{"compound": "Sc3Pt2Si4", "space_group": "C2/m", "method": "DFT (r2SCAN)", "colour CIELAB (L*)": 77, "colour CIELAB (a*)": 1, "colour CIELAB (b*)": 5, "colour CIELAB (C*)": 5}
{"compound": "delta-TaNO", "system": "biaxial ε_∥ = -4.5%, (001) plane", "method": "MS0", "energy relative to the unstrained cell [meV/atom]": 57.46, "mean in-plane stress, positive in tension [GPa]": -14.02}
{"compound": "RaPbZrTiO6", "space_group": "P4mm", "method": "DFT (r2SCAN)", "volume [Å³ per atom]": 14.3}
{"compound": "Bi2RuO5", "space_group": "P2_1/c", "method": "DFT (r2SCAN)", "remark": "One compound that might be among its lowest competing phases, Bi15Ru16O55 (from the Materials Project, space group Cm, with 172 atoms in its primitive cell), went uncalculated, so the energy above the hull may be too low", "energy above hull [meV/atom]": 97}
{"compound": "BaTaSbS6", "space_group": "P312", "method": "r2SCAN+rVV10", "volume [Å³ per atom]": 27.1}
{"compound": "CdI2-type SnSe2", "system": "under biaxial strain of +3% in the (0001) plane, other dimensions fixed", "method": "TASK", "calculated band gap [eV]": 1.22, "measured": "unstrained SnSe2 (P-3m1): band gap = 1.02 eV"}
{"compound": "Hg2ZnSe3", "space_group": "Cc", "method": "r2SCAN+rVV10", "bulk modulus [GPa]": 58}
{"compound": "TiTaO4", "space_group": "I4_1md", "system": "(310) slab, outermost layer 2 O, subsurface 2 O, TiTa and 2 O, from the bulk band edges", "method": "hybrid DFT (HSE06)", "surface ionization energy [eV]": 5.62}
{"compound": "C12H8Cl2N4Ni", "space_group": "Fdd2", "method": "r2SCAN+rVV10", "magnetisation [T]": 0.076}
{"compound": "SrMg2Au4Al", "space_group": "R-3m", "method": "DFT (r2SCAN)", "mean interband ε2 from 800 to 2500 nm": 40}
{"compound": "Li3NdBi2", "space_group": "P-3m1", "method": "DFT (r2SCAN)", "states at the Fermi level per eV per atom of its element (Nd 5d)": 0.10, "states at the Fermi level per eV per atom of its element (Bi 6s)": 0.00, "states at the Fermi level per eV per atom of its element (Bi 6p)": 0.019}
{"compound": "Ti3AlC", "space_group": "Pm-3m", "method": "DFT (PBEsol)", "density of states within about 0.4 eV of the Fermi level [states/eV per atom]": 0.666, "shear modulus (Hill average) [GPa]": 108.5, "Young's modulus (Hill average) [GPa]": 266.4, "elastic constant C11 [GPa]": 346.9, "elastic constant C12 [GPa]": 70.60, "elastic constant C44 [GPa]": 92.31, "measured": "shear modulus = 83.4 GPa (powder), Young's modulus = 208.9 GPa (powder)"}
{"compound": "B1 LuTe", "method": "r2SCAN+rVV10", "bulk modulus [GPa]": 75}
{"compound": "W2CoB2", "space_group": "Immm", "system": "(011) slab, outermost layer Co, subsurface WB", "method": "DFT (r2SCAN)", "work function [eV]": 4.55}
{"compound": "Sc2TeSe", "space_group": "P-6m2", "method": "DFT (r2SCAN)", "states at the Fermi level [per eV per atom]": 0.59}
{"compound": "kieserite-type NiSeO4·H2O", "method": "hybrid DFT (HSE06)", "calculated band gap [eV]": 5.08}